Calculated properties

At the GGA-PBE level, AlB2-type MgB2 [P6/mmm] shows a lowest optical phonon at the zone centre (negative if imaginary) of 331.6 cm⁻¹.
At the GGA-PBE level, F replacing O (F$_{O}$) in cristobalite-type GeO$_2$ [P4$_1$2$_1$2] (1 in 16) shows a net spin moment of the cell of 1 μB and a largest spin moment on one atom of 0.598 μB.
According to r²SCAN, Ca2HfZrN4 [R-3m] has a formation energy of -1.8 eV/atom.
At the PBE+SOC level, tetragonal W$_2$Ta [I4/mmm] (on the lattice of W2Mo) shows a density of states within about 0.2 eV of the Fermi level of 0.395 states/eV per atom and a mean Fermi velocity of 7.896 10⁵ m/s.
According to PBE+U, rhombohedral Ba$_2$Fe$_6$O$_{11}$ [R3] has a density of 4.68 g/cm³.
According to DD-r2SCANH, rhombohedral Sc$_2$O$_3$ [R$\bar{3}$c] has a computed band gap of 7.0 eV. In experiments on Sc2O3 (bixbyite, Ia-3), the band gap is 6.3 eV.
At the r²SCAN level, rhombohedral PdGeS [R3] shows an electronic permittivity of 22.45, a lowest optical vibration at Γ of 113 cm⁻¹ and a highest vibration at Γ, with the longitudinal shift of 354 cm⁻¹.
At the r2SCANh level, monoclinic MnFeF$_6$ [C2/c] shows a formation energy of -2.8 eV/atom.
According to r2SCAN+rVV10, monoclinic ordered Sr$_{0.5}$Ca$_{0.5}$I$_{0.5}$Br$_{1.5}$ [Pc] has a lowest optical vibration at Γ of 15 cm⁻¹, a highest vibration at Γ, with the longitudinal shift of 221 cm⁻¹ and a mean frequency of the polar vibrations of 25 cm⁻¹.
According to Boltzmann equation in r2SCAN+rVV10, SnSeS [R-3m] (temperature: 300) has a mean lattice thermal conductivity at 300 K by the Boltzmann equation in r2SCAN of 7.84 W/(m K), a lattice thermal conductivity in its worst direction at 300 K by the Boltzmann equation in r2SCAN of 0.68 W/(m K), a ratio of the best direction's lattice thermal conductivity to the worst's at 300 K by the Boltzmann equation in r2SCAN of 16.79, a mean width of the phonons, as a share of their frequency, at 300 K by the Boltzmann equation in r2SCAN of 1.8 % and a share of the lattice thermal conductivity that is tunnelling between modes at 300 K by the Boltzmann equation in r2SCAN of 2 %.
According to GGA-PBEsol, hexagonal Li$_2$CuP [P6$_3$/mmc] has a density of states within about 0.2 eV of the Fermi level of 0.091 states/eV per atom, a shear modulus (Hill average) of 49.18 GPa, a Young's modulus (Hill average) of 118.1 GPa, an elastic constant C11 of 182.5 GPa, an elastic constant C12 of 50.89 GPa and an elastic constant C13 of 16.38 GPa.
According to r²SCAN, tetragonal CaY$_2$Sb$_2$Te$_3$ [I4/mmm] has a volume of 30 Å³/atom.
According to SCAN, InBNSb [R3m] has a computed band gap of 0.0 eV.
According to PET-OMat-S (machine-learned potential), wurtzite InN [P63mc] (+3.6% biaxial strain in the (0001) plane) has a volume of 17 Å³/atom. Experimentally, unstrained InN (P63mc) has a volume of 15.39 Å³/atom (diffraction).
According to HSE, trigonal PtGe$_2$O$_6$ [P$\bar{3}$1m] has a computed band gap of 2.6 eV.
At the PBEsol, at 300 K with vibrations level, rhombohedral HgInSbTe [R3m] shows a volume at 300 K with vibrations by PBEsol of 34.80 Å³ per atom.